ordered K0.5Na0.5AlBr4 (R-3) by r2SCAN+rVV10 → volume 31.1 Å³/atom
HfZnNiAl (P63mc) by r²SCAN → volume 15.1 Å³/atom
LaIn3Cu4O8 (R-3m) by r²SCAN → volume 14.8 Å³/atom
UBN (Cmcm) by PET-MAD-S 1.6 (machine-learned potential) → volume 11.8 Å³/atom; vs lab value: volume 11.75 Å³/atom (diffraction)
AlBP2 (Pmn21), +2.25% uniaxial strain along [100] by PET-OMat-S (machine-learned potential) → volume 16.1 Å³/atom
IrAsP (P21/c) by r²SCAN → volume 16.4 Å³/atom
Sc4PSe3 (Pm-3m) by r²SCAN → volume 19.9 Å³/atom
LiLaP4O12 (C2/c) by r²SCAN → volume 13.1 Å³/atom; vs lab value: volume 12.50 Å³/atom (298 K, diffraction)
Hf2PdCu2 (I4/mmm) by HSE → volume 16.5 Å³/atom
Nb8C (Pmn21) by r²SCAN → volume 16.7 Å³/atom
AuCrTe2 (Cm) by GGA-PBEsol (remark: not the ground state) → volume 24.7 Å³/atom
Rb2Be2Si2O7 (Pnn2) by r²SCAN → volume 14.7 Å³/atom
Co2In3 (C2/m) by r²SCAN → volume 18.3 Å³/atom
phosphorus monoxide (Cmce) by r2SCAN+rVV10 → volume 16.2 Å³/atom
BaAu2Al3 (Cmcm) by r²SCAN → volume 21.5 Å³/atom
HoPd2Ge2 (I4/mmm) by r²SCAN → volume 18.0 Å³/atom; vs lab value: volume 17.78 Å³/atom (diffraction)
MgTaF6 (Fm-3m) by r2SCAN+rVV10 → volume 15.3 Å³/atom
InxGa1−xSe (x = 0.104) (R3m), random substitutional alloy by r2SCAN+rVV10 → volume 25.0 Å³/atom
Ti6WO12 (R-3) by HSE → volume 10.5 Å³/atom
BaIrNiGa (R3m) by GGA-PBEsol → volume 21.6 Å³/atom
K2ThSnS4 (P2/m) by r2SCAN+rVV10 → volume 27.6 Å³/atom
LaNi2Si2O (I4/mmm) by r²SCAN → volume 14.5 Å³/atom
ordered NbAs0.5P0.5 (Pc) by PET-OMat-S+D3(BJ) (machine-learned potential) → volume 16.4 Å³/atom
Y16AlSi11 (P-4) by r²SCAN → volume 24.5 Å³/atom